Simulation summary

CaBi2 [Cmcm], (001) surface, 4.5 Å film / DFT (PBEsol) / work function: 3.70 eV
AuRbS3 [C2/c] / hybrid DFT (HSE06) / calculated band gap: 2.77 eV
Ge3Mg8Pb [Pm-3m] / DFT (PBEsol) / density: 3.785 g/cm³ / mean distance to the nearest neighbour: 2.792 Å / lattice constant a: 6.478 Å / mean distance from Pb to its 8 nearest neighbours: 2.868 Å / mean distance from Ge to its 8 nearest neighbours: 2.785 Å
ordered In0.5Ga0.5Se [P-3m1], 2D sheet, thickness of 3 layers / PBE+D3(BJ) / cleavage energy: 0.30 J/m²
ClCs5S2 [P21/c] / r2SCAN+rVV10 / volume: 39.8 Å³ per atom
AuGeLu [P63mc] / DFT (PBE) / density: 12.05 g/cm³ / energy above competing phases: -45 meV/atom / cohesive energy: 4.40 eV/atom / states at Fermi level: 0.15 per eV per atom
Au4Ga2MgSc2 [Amm2] / DFT (r2SCAN) / volume: 18.2 Å³ per atom
CuHg3Mg5 [P63/mcm] / r2SCAN, from the optical spectrum / plasma energy of the free electrons: 6.33 eV
SiC [P3m1], +0.75% biaxial strain in the (0001) plane / GFN1-xTB (tight binding) / volume: 11.7 Å³ per atom; vs measured: unstrained SiC (R3m): volume = 10.33 Å³/atom (diffraction)
Al2LaNa3P4 [P2/c] / DFT (r2SCAN) / density: 2.86 g/cm³ / energy above competing phases: 49 meV/atom / cohesive energy: 3.65 eV/atom
CuLi3S2 [P3m1] / hybrid DFT (HSE06) / calculated band gap: 2.46 eV
AlLiP4Sn2 [I-4] / r2SCANh / calculated band gap: 2.04 eV